Computed values

r2SCAN gives trigonal AgAuPdSn (space group #156) a formation energy per atom of -0.04 eV per atom.
rVV10 predicts that Au2BrI (space group P-421m) has a formation energy per atom of -0.28 eV per atom.
r²SCAN+rVV10 predicts that W2SnSe3S2Te (space group Cm) has a formation energy per atom of -0.39 eV per atom.
MACE-MPA-0 (machine-learned potential) predicts that Al4Ga2Sb5As (space group R3) has a formation energy per atom of -0.21 eV per atom.
r2SCAN gives tetragonal V2NiIn5 (space group #127) a formation energy per atom of -0.09 eV per atom.
r2SCAN gives rhombohedral Li4TbY3S8 (space group #166) a formation energy per atom of -2.12 eV per atom.
r2SCAN predicts that monoclinic CoInNbS3 (space group #11) has a formation energy per atom of -0.79 eV per atom.
r2SCAN predicts that tetragonal Sm4Co3Ga16 (space group #123) has a formation energy per atom of -0.52 eV per atom.
r2SCAN gives trigonal CaCo3Cu5 (space group #156) a formation energy per atom of -0.04 eV per atom.
rev-vdW-DF2 gives monoclinic Zn2Cd2OTe3 (space group #5) (remark: doubtful: it includes the strain energy of another functional's geometry) a formation energy per atom of -0.56 eV per atom.
rev-vdW-DF2 predicts that monoclinic PdPt2RhSe4I2F2 (space group #6) has a formation energy per atom of -0.57 eV per atom.
PET-OMat-S (machine-learned potential) predicts that tetragonal Ru2Co2Ni (space group #107) has a formation energy per atom of 0.16 eV per atom.
r2SCAN gives tetragonal NbPt12Sn3 (space group #123) a formation energy per atom of -0.46 eV per atom.
r2SCAN gives tetragonal Cr4Ga (space group #87) a formation energy per atom of 0.19 eV per atom.
r2SCAN predicts that Sr2Cu3AgP4 (space group P-4m2) has a formation energy per atom of -0.58 eV per atom.
PBEsol gives cubic Ta3NbCo4Si4 (space group #215) a formation energy per atom of -0.69 eV per atom.
r2SCAN predicts that KPtAgH6 (space group P312) has a formation energy per atom of -0.20 eV per atom.
r2SCAN gives hexagonal Sc6CuP2 (space group #189) a formation energy per atom of -0.83 eV per atom.
r²SCAN+U gives monoclinic NaTlPu2Cl8 (space group #10) a formation energy per atom of -2.14 eV per atom.
r²SCAN+rVV10 gives CuTe (space group P-3m1) a formation energy per atom of -0.06 eV per atom. Experiment gives CuTe (Pmmn) a formation enthalpy of -23.6 kJ/mol (powder, 298 K, emf).
r²SCAN+rVV10 gives orthorhombic CsAu2PSe4 (space group #23) a formation energy per atom of -0.42 eV per atom.
r2SCAN predicts that trigonal Ti10GeBi6 (space group #162) has a formation energy per atom of -0.27 eV per atom.
r²SCAN+rVV10 gives monoclinic SnIrSe3 (space group #11) a formation energy per atom of -0.37 eV per atom.
PET-MAD-S 1.6 (machine-learned potential) predicts that orthorhombic MgCd3S2Te2 (space group #38) has a formation energy per atom of -0.83 eV per atom.
r²SCAN+rVV10 gives Ta3Al3Bi4 (space group P4/mmm) a formation energy per atom of 0.08 eV per atom.
r2SCAN predicts that orthorhombic Ca2CoIrN2 (space group #47) has a formation energy per atom of -0.73 eV per atom.
MACE-MPA-0 (machine-learned potential) predicts that rhombohedral NiSe (nickel monoselenide) (space group #166) (remark: doubtful: it includes the strain energy of another functional's geometry) has a formation energy per atom of -0.28 eV per atom. As measured, NiSe (phase not stated) has a formation enthalpy of -74.9 kJ/mol (298 K).
OFR2 gives cubic IrSn (space group #221) a formation energy per atom of 0.11 eV per atom.
r2SCAN predicts that CrTe (space group P63/mmc) has a formation energy per atom of -0.37 eV per atom.
r2SCAN gives tetragonal Mo5GeB2 (space group #140) a formation energy per atom of -0.31 eV per atom.
rev-vdW-DF2 gives rhombohedral BaSrSbBr (space group #160) a formation energy per atom of -1.63 eV per atom.
r2SCAN predicts that orthorhombic LuWN3 (space group #60) has a formation energy per atom of -1.18 eV per atom.